CuSr2LiO4 in P4/mmm, No. 123
functional: r2SCAN
remark: doubtful: two programs disagree under PBEsol
theoretical bandgap energy: 0.6 eV

Mn in R-3m
functional: MS-B86bl
theoretical bandgap energy: 0.0 eV
experiment: Mn (phase not stated): band gap = 0 eV (a metal, no gap)

ZnPd3O7 in R-3
functional: PBE0
theoretical bandgap energy: 3.5 eV

Ba2Sn3O8 in C2/m, -1.5% biaxial strain in the (001) plane
functional: HISS
theoretical bandgap energy: 5.0 eV

BaFe2P2O8 in P3121, No. 152
functional: HSE06
theoretical bandgap energy: 3.6 eV
experiment: BaFe2P2O8 (R-3): optical gap = 1.5 eV (optical spectroscopy)

RhSbTe in P213, No. 198
functional: HSE06
theoretical bandgap energy: 0.8 eV

B4PAs2Sb in R3m, No. 160
functional: MS2
theoretical bandgap energy: 0.8 eV

Ga2In3As3Sb2 in I-4m2, No. 119, -0.8% uniaxial deformation along [100]
functional: HSE06
theoretical bandgap energy: 0.2 eV

InB3Sb4 in P-4m2
functional: HSE06
theoretical bandgap energy: 0.0 eV

Si4C3Ge in Pmc21, (110) surface, 8.6 Å film
functional: r2SCAN
theoretical bandgap energy: 1.3 eV

cubic BAs in F-43m
functional: GW (G0W0@r2SCAN)
theoretical bandgap energy: 2.1 eV
experiment: band gap = 1.82 eV (zincblende)

MnNa3As2 in Ibam, No. 72
functional: HSE06
theoretical bandgap energy: 0.0 eV

ZrSi4C3Ge2 in Imm2, No. 44
functional: LDA
theoretical bandgap energy: 0.0 eV

Al2Ge5O13 in P-1, No. 2
functional: HSE06
theoretical bandgap energy: 4.5 eV

GaAgSc in P-6m2, No. 187
functional: LDA
theoretical bandgap energy: 0.0 eV

Ho2CF2 in P-3m1, No. 164
functional: HSE06
remark: 4f levels left out
theoretical bandgap energy: 1.9 eV